Calculated properties

BeHgS2 (P-4m2) by HSE06 -> calculated smallest direct gap 1.990 eV
orthorhombic BiTaO4, W at the Ta position by r2SCAN with HSE06 band edges (remark: further charges may be stable) -> unpaired electrons (charge +1) 0.00, unpaired electrons (charge 0) 1, unpaired electrons (charge -1) 0.00
V3CrIr4 (#123), (2 0 1) surface plane by r2SCAN (remark: on (201), O next to Ir and V, H to Ir) -> energy of H2O's fragments side by side in r2SCAN -1.98 eV
La3Al5O12 (#230) by r2SCAN -> shear modulus 94.7 GPa, Young's modulus 240 GPa, Poisson ratio 0.27, density 5.18 g/cm³, hydrostatic bulk modulus 172 GPa, universal anisotropy index 0.01
CsKScInCl6 (R3) by r2SCAN+rVV10 (remark: doubtful) -> hole mass (harmonic mean over directions) 1.019 m_e
SrLaCuS3 (#63) by r2SCAN -> electrons per atom (filled shells, La 5d) 1.9, electrons per atom (filled shells, La 4f) 0.2, band centre from the valence band top (filled shells, La 4f) -1.49 eV, electrons per atom (filled shells, Cu 3d) 9.7, band centre from the valence band top (filled shells, Cu 3d) -1.59 eV, electrons per atom (filled shells, S 3p) 5.0
β-Si3N4, vacancy-Al pair (v_N–Al_Si) by HSE06 -> binding energy (positive if they attract) (Fermi level at the valence band's top) 1.65 eV, binding energy (positive if they attract) (Fermi level at mid-gap) 1.41 eV, binding energy (positive if they attract) (Fermi level at the conduction band's bottom) -1.28 eV, binding energy (positive if they attract) (between neutral defects) 3.70 eV
InHfSe2 (#160) by r2SCAN+rVV10 -> volume 25.3 Å³ per atom
Sc3RhAl2 (#123) by r2SCAN -> mean Bader charge (Sc) 1.41 e, mean Bader charge (Rh) -1.88 e, mean Bader charge (Al) -1.17 e
Pt3TeS4Se, neutral Te-on-Se antisite in a sheet, 36-atom cell by r2SCAN+rVV10 (remark: doubtful) -> ionization potential 5.57 eV
Pt3P2 (#15) by r2SCAN -> unscreened plasma energy of free electrons 3.28 eV, least unscreened plasma energy over polarisations 3.01 eV, lowest plasmon 19.92 eV, sunlight absorbed by an opaque piece 42 %, daylight through a 10 nm film 20 %, width of hyperbolic range 0.00 eV
LaZrF7 (#4) by r2SCAN (remark: without LO-TO splitting) -> highest zone-center phonon frequency 620 cm⁻¹
monoclinic HfO2 (#14), Sr-Sr pair (Sr_Hf–Sr_Hf) by r2SCAN (remark: the host may rearrange around Sr_Hf–Sr_Hf(+1); a lower state of Sr_Hf–Sr_Hf(+1) may be missing; the host may rearrange around Sr_Hf(+1); the host may rearrange around Sr_Hf(0)) -> binding energy (positive if they attract) (Sr_Hf(0) + Sr_Hf(+1) → Sr_Hf–Sr_Hf(+1)) 1.44 eV
K2BaCd2Se4 (C2/m) by WC (remark: doubtful: it includes the strain energy of another functional's geometry) -> formation energy -1.12 eV per atom
InSb2S4Cl (#12), Mg at the In position, at the allowed chemical potentials that minimize its formation energy by r2SCAN+rVV10 with HSE06 band edges -> formation energy with Fermi level in mid gap 0.63 eV
DyIBr2 (#12) by HSE06 (remark: 4f levels left out) -> calculated band gap 4.16 eV
Zr2ZnGa9 (#123) by r2SCAN -> interband ε2 (0.5 eV) 146, interband ε2 (0.75 eV) 88, interband ε2 (1 eV) 54, interband ε2 (1.25 eV) 46, interband ε2 (1.5 eV) 41, interband ε2 (2 eV) 32
ScBiIn2O6 (#187), in the YBiIn2O6 lattice by PBEsol -> hole mass (harmonic mean over directions) 1.650 m_e
Y4TiO4Se4 (#12), missing Se atom, 4i site at (0.12, 0, 0.63), under the growth conditions most favorable for the defect by r2SCAN with HSE06 band edges (remark: further charges may be stable; By its imaginary polar vibration the perfect crystal would distort at 0 K, and these numbers are for the undistorted form) -> formation energy with Fermi level at valence band top (charge +2) -1.61 eV, formation energy with Fermi level at valence band top (charge +1) -0.43 eV, formation energy with Fermi level at valence band top (charge 0) 0.76 eV
In0.125Al0.875As0.4375Sb0.5625/GaSb heterostructure, (001) orientation, at the in-plane lattice constant of AlSb by HSE06+SOC -> electron barrier from the first layer into the second -0.295 eV, hole barrier from the first layer into the second -0.509 eV, calculated first layer's gap 1.270 eV, calculated second layer's gap 0.466 eV
ScCrP (#189) by r2SCAN -> largest spin moment within a sphere 2.37 μB
Sr2Pd3InSn4 (#115), neutral native In interstitial, vs. pure elements, 30 atoms/cell by PBEsol -> formation energy 0.81 eV
half-Heusler LiAlSi by r2SCAN -> shear modulus 61.3 GPa, Young's modulus 141 GPa, Poisson ratio 0.15, density 1.99 g/cm³, hydrostatic bulk modulus 67.3 GPa, universal anisotropy index 0.04
Rh2AuZn9 (#123) by r2SCAN -> permittivity at 633 nm (ε1) -8.7, permittivity at 633 nm (ε2) 12
CsSc(CO3)2 (#15) by r2SCAN -> electrons per atom (filled shells, Cs 5p) 6.0, band centre from the valence band top (filled shells, Cs 5p) -6.19 eV, electrons per atom (filled shells, Sc 3d) 1.2, band centre from the valence band top (filled shells, Sc 3d) -3.94 eV, electrons per atom (filled shells, C 2p) 1.4, band centre from the valence band top (filled shells, C 2p) -6.04 eV
SrTiN2 (#129) by r2SCAN -> electronic permittivity 7.24, ionic permittivity 17.9, refractive index 2.69, birefringence 0.176, reflectance below the gap 0.210, electronic polarisability 9.35 Å³ per formula unit
BaLuCuSe2S (#63) by r2SCAN -> nearest neighbours (Cu–S) 2.38 Å, nearest neighbours (Cu–Se) 2.45 Å, nearest neighbours (Lu–S) 2.69 Å, nearest neighbours (Ba–S) 3.18 Å
RbPaVO5 (#15) by r2SCAN -> magnetisation 0.085 T
Rb3Ca2SnCl9 (#164) by r2SCAN+rVV10 -> nearest neighbours (Ca–Cl) 2.67 Å, nearest neighbours (Sn–Cl) 2.76 Å, nearest neighbours (Rb–Cl) 3.81 Å
InGaZnO4 (#10), N-Mg pair (N_O–Mg_Zn), ordered alloy by HSE06 (remark: Mg_Zn–N_O(+4) has rearranged away from the named sites; Mg_Zn–N_O(+4) may not be converged) -> metastable transition level above valence band (+4/+3) 1.14 eV, metastable transition level below conduction band (+4/+3) 1.84 eV
LiO2 (#61) by r2SCAN -> vibrational free energy (50 K) 66 meV/atom, vibrational free energy (100 K) 64 meV/atom, vibrational free energy (200 K) 54 meV/atom, vibrational free energy (298 K) 35 meV/atom, vibrational free energy (600 K) -60 meV/atom, vibrational free energy (1000 K) -241 meV/atom
tetragonal Rb2TeI6, neutral missing I atom (5-fold site), simulation box of 36 atoms by sX-LDA -> calculated widest gap near the Fermi level 1.122 eV, calculated gap between filled and empty levels 1.122 eV, net spin moment of the cell 1 μB, largest spin moment on one atom 0.471 μB [measured: undoped Rb2TeI6 (P4/mnc): optical gap = 1.43 eV (optical)]